First-principles data

GGA-PBEsol run on BiSb3O8 (space group C2), +1% biaxial strain in the (001) plane finished: lowest zone-center optical phonon frequency (negative if imaginary) = 55.41 cm^-1, ε_∞ (isotropic average) = 5.587, directionally averaged long-wavelength refractive index = 2.364
N12 run on Hf2CuGe (space group P4/mmm) finished: lowest zone-center optical phonon frequency (negative if imaginary) = 70.06 cm^-1
r2SCAN meta-GGA run on trigonal WPbCaO6 (space group P312), cell parameters taken from SrPbWO6 finished: lowest zone-center optical phonon frequency (negative if imaginary) = -29.27 cm^-1, ε_∞ (isotropic average) = 4.845, directionally averaged long-wavelength refractive index = 2.201
GGA-PBEsol run on rhombohedral Ir3La2Ge (space group R-3m) finished: lowest zone-center optical phonon frequency (negative if imaginary) = 57.72 cm^-1
r2SCAN meta-GGA run on alpha-lithia, +4.5% uniaxial strain parallel to [001] finished: lowest zone-center optical phonon frequency (negative if imaginary) = 425.4 cm^-1, ε_∞ (isotropic average) = 2.746, directionally averaged long-wavelength refractive index = 1.657, extraordinary minus ordinary refractive index = -0.002 [experiment: unstrained Li2O (Fm-3m): electronic permittivity = 2.68 (infrared reflectivity); unstrained Li2O (antifluorite (C1), Fm-3m): refractive index = 1.644 (at 589 nm)]
PET-OMAD-S (machine-learned potential) run on CaPtO3 (space group P63mc) finished: lowest zone-center optical phonon frequency (negative if imaginary) = -179.5 cm^-1
MACE-MPA-0 (machine-learned potential) run on monoclinic TlHg2LiTe2Se2 (space group C2) finished: lowest zone-center optical phonon frequency (negative if imaginary) = 20.73 cm^-1
GGA-PBEsol run on hexagonal Mn3Ge (space group P6_3/mmc) finished: lowest zone-center optical phonon frequency (negative if imaginary) = 130.5 cm^-1
r2SCAN+D4 run on Mg2C (space group Fm-3m), +1.5% biaxial strain in the (001) plane finished: lowest zone-center optical phonon frequency (negative if imaginary) = 364.0 cm^-1, ε_∞ (isotropic average) = 7.936, directionally averaged long-wavelength refractive index = 2.817
r2SCAN meta-GGA run on cubic Al4NiCo3 (space group Im-3m) finished: lowest zone-center optical phonon frequency (negative if imaginary) = 171.9 cm^-1
HSE06 hybrid DFT run on tetragonal VZrTi2Ge2 (space group P-4m2) finished: lowest zone-center optical phonon frequency (negative if imaginary) = 115.1 cm^-1
GGA-PBEsol run on tetragonal Cu2MgGeSe4 (space group I-42m), +3% uniaxial strain parallel to [001] finished: lowest zone-center optical phonon frequency (negative if imaginary) = 55.14 cm^-1
r2SCAN+D3(BJ) run on SnPtS2Te2 (space group P3m1) finished: lowest zone-center optical phonon frequency (negative if imaginary) = 25.05 cm^-1
SevenNet-0 (machine-learned potential) run on Cd6TiO8 (space group Fm-3m) finished: lowest zone-center optical phonon frequency (negative if imaginary) = 53.11 cm^-1
GGA-PBEsol run on La2GeTiO6 (space group R-3) finished: lowest zone-center optical phonon frequency (negative if imaginary) = -127.5 cm^-1
r2SCAN meta-GGA run on AlBN2 (space group R3m), at 4.5 GPa finished: lowest zone-center optical phonon frequency (negative if imaginary) = 317.2 cm^-1, directionally averaged lattice thermal conductivity κ_L at room temperature = 32.62 W m-1 K-1, basal-plane (⊥ c) lattice thermal conductivity at room temperature = 27.09 W m-1 K-1, average κ_L at room temperature (isotopically pure) = 33.04 W m-1 K-1
DFT-LDA run on orthorhombic PbSnSi (space group Imm2) finished: lowest zone-center optical phonon frequency (negative if imaginary) = 26.43 cm^-1
GGA-PBEsol run on monoclinic Li2SiS3 (space group Cc) finished: lowest zone-center optical phonon frequency (negative if imaginary) = 90.58 cm^-1, ε_∞ (isotropic average) = 4.471, directionally averaged long-wavelength refractive index = 2.114
GGA-PBEsol run on tetragonal GaAg2LuS4 (space group I-4) finished: lowest zone-center optical phonon frequency (negative if imaginary) = 27.32 cm^-1, ε_∞ (isotropic average) = 6.649, directionally averaged long-wavelength refractive index = 2.579
PET-OMat-S (machine-learned potential) run on orthorhombic ordered Hf0.5Ti0.5Ge2 (space group Amm2), -1.2% (001) biaxial strain finished: lowest zone-center optical phonon frequency (negative if imaginary) = 86.96 cm^-1
PET-OMAD-S+D3(BJ) (machine-learned potential) run on monoclinic Ga5InSe5S (space group Cm), external pressure of 4 GPa finished: lowest zone-center optical phonon frequency (negative if imaginary) = 48.99 cm^-1
GGA-PBEsol run on tetragonal NiMn2Co (space group P4/mmm), cell parameters taken from CoPt2Ni finished: lowest zone-center optical phonon frequency (negative if imaginary) = 115.0 cm^-1
PET-OMat-S (machine-learned potential) run on rhombohedral Al2PtBa (space group R3m) finished: lowest zone-center optical phonon frequency (negative if imaginary) = 55.45 cm^-1
r2SCAN meta-GGA run on Sn3HgS4 (space group Cmmm) finished: lowest zone-center optical phonon frequency (negative if imaginary) = -69.08 cm^-1